DFT results

- tetragonal HfTaNb2Ni4Si8 in I4mm, spins ferromagnetic: HSEsol theoretical energy gap 0.0 eV
- Ta5GeSi2 in I4/mcm: r2SCAN ratio of absorption cross-section to particle volume for a small sphere suspended in water at wavelengths of 400 to 700 nm 15 μm²/μm³, ratio of absorption cross-section to particle volume for a small sphere suspended in water at wavelengths of 700 to 1350 nm 5.1 μm²/μm³
- Pb9(ClO4)2F16 in R-3: r2SCAN+rVV10 theoretical minimum direct band gap with spin-orbit coupling 4.94 eV
- Sc3RuC4 on a diamond(111) substrate: r2SCAN interfacial energy per unit area (γ_int) 2.56 J m⁻²
- cubic Ta-Nb-Fe compound TaNbFe4 in F-43m: r2SCAN with spin–orbit coupling μ₀M_spin 1.23 T
- monoclinic SrNb2O6: r2SCAN shifted to the HSE06 gap direct absorption onset at α = 1 μm⁻¹ 4.79 eV, theoretical optical absorption onset relative to Eg 0.26 eV, direct absorption onset at α = 10 μm⁻¹ 5.00 eV, α at 589 nm (direct transitions only) 0.00 per μm, theoretical maximum power conversion efficiency of a 0.5 μm thick solar cell from direct absorption 0.0 %
- 1T-HfTe2 in P-3m1: optB88-vdW compression modulus 28 GPa
- hexagonal Fe6Ge2B in P-62m: r2SCAN ratio of absorption cross-section to particle volume for a small sphere suspended in water at wavelengths of 400 to 700 nm 15 μm²/μm³, ratio of absorption cross-section to particle volume for a small sphere suspended in water at wavelengths of 700 to 1350 nm 3.9 μm²/μm³
- trigonal MgZn2O3 (magnesium zinc oxide) in P3m1, at 15 GPa: r2SCAN cell volume per atom 11 Å3/atom
- orthorhombic SrFeN3 (strontium iron nitride) in Cmcm: HSE06 theoretical smallest direct band-gap energy Eg,dir 1.64 eV
- monoclinic ReOF4(100) surface in C2/c, a half layer of F termination above F, 2 F, Re, OF, Re and OF, from the bulk band edges: r2SCAN+rVV10 CBM depth below vacuum 5.9 eV
- tetragonal Pt-Tl compound PtTl2 in I4/mcm: r2SCAN+rVV10 formation energy from the elements -0.1 eV per atom
- orthorhombic Sc-Zr-Ni-Al compound ScZrNi2Al4 in Amm2: r2SCAN (remark: metallic, and in good metals electrons carry most of the heat) electronic part of the thermal conductivity at room temperature derived from the electrical resistivity via the W–F law 40 W/(m·K), K/G 1.51, compressional wave velocity 7.05 km/s, sound velocity vT (shear mode) 4.18 km/s, average sound velocity 4.63 km/s, T_Debye 551 K, minimum lattice contribution to the thermal conductivity 1.4 W/(m·K)
- rhombohedral Ca4NiO6 (calcium nickel oxide) in R-3c, point defect V_Ca, site 6a at 0 0 0.25, in equilibrium with the phases into which the crystal would decompose: r2SCAN with HSE06 band edges (remark: further charges may be stable) E_form (EF at midgap) 2.20 eV
- orthorhombic Yb-Pt-Tl-Pb compound Yb3Pt3TlPb2 in Amm2, Tl 4f core electrons, reference: thallium, in space group 194: r2SCAN binding energy with respect to EF 117.53 eV, core-electron binding energy shift (ΔCEBE) -0.27 eV, initial-state contribution to the core-level shift -0.07 eV, final-state contribution to the core-level shift -0.20 eV
- orthorhombic Nb-W-Au compound NbWAu2 in Pmmm: PBEsol lowest ω_opt(Γ) (< 0 if imaginary) 79.21 cm^-1
- CaLa2Pt2PdSn3 in Amm2: PBEsol compression modulus 96 GPa
- LaAg4 in I4/mmm: vdW-DF-C09 formation energy from the elements -0.1 eV per atom
- perovskite-type CuTa2O6 in Pmmm: r2SCAN square root of the a-axis mean-square displacement of O at 298 K 0.074 Å, b-axis RMS displacement of O at 298 K 0.075 Å, square root of the c-axis mean-square displacement (MSD) of O at 298 K 0.078 Å
- trigonal Mg-Y-Au-Zn compound MgYAu2Zn2 in P-3m1: r2SCAN cell volume per atom 19 Å3/atom
- trigonal PdSnF6 (palladium tin fluoride) in P-31c, point defect Bi_Pd, 1 in 6: r2SCAN+rVV10 electronic DOS in a window of about ±0.4 eV centered on the Fermi energy 0.497 states/eV per atom
- stannite Cu2MnSnSe4 in I-42m: r2SCAN with spin–orbit coupling magnetocrystalline anisotropy constant 0.11 MJ/m³, MCA energy 0.13 meV per magnetic atom
- In3Al3SiS8 in P222: HSE06 theoretical smallest direct band-gap energy Eg,dir 1.20 eV
- tetragonal YNbO4 (yttrium niobium oxide) in I41/amd: HSE06 theoretical smallest valence-to-conduction band gap at the same k-point 5.686 eV; vs experimental value: YNbO4 (monoclinic fergusonite, C2/c): band gap = 4.56 eV (powder, 300 K, diffuse reflectance)